Simulation summary

HSE06 predicts that monoclinic Mg2TaN3 (space group C2/c, #15) has a computed bandgap of 1.61 eV.

HSE06 predicts that rhombohedral K3As7 (space group R-3, #148) has a computed bandgap of 1.88 eV.

LDA gives Si2N2O (space group Cmc21) (at 4 GPa) a computed bandgap of 5.33 eV.

HSE06 predicts that CsInO2 (space group I-42d) has a computed bandgap of 3.37 eV.

G0W0 with spin-orbit coupling predicts that hexagonal thallium(I) arsenate (space group P63, #173) has a computed bandgap of 4.14 eV.

When unstrained Li2O (Fm-3m) is measured, the band gap is 8.0 eV. GGA-PBE predicts that antifluorite lithia (-2% biaxial strain in the (001) plane) has a computed bandgap of 4.97 eV.

HSE06 gives rhombohedral Ra3Cd2O3S2 (space group R3m, #160) a computed bandgap of 2.59 eV.

GGA-PBE predicts that orthorhombic WTaC2 (space group Imm2, #44) (on the lattice of WMoC2) has a computed bandgap of 0.00 eV.

HSE06 gives monoclinic K2Cd2O3 (space group P21/c, #14) a computed bandgap of 1.93 eV.

HSE06 gives tetragonal CrB2O6 (space group I-42m, #121) a computed bandgap of 2.56 eV.

In experiments on bulk SiO2 (α-quartz, P3121), the band gap is 8.9 eV. GGA-PBE predicts that the (0001) face of alpha-quartz silicon dioxide (space group P3121, #152) (5.5 Å film) has a computed bandgap of 3.40 eV.

GGA-PBEsol gives cubic V3CdN (space group Pm-3m, #221) a computed bandgap of 0.00 eV.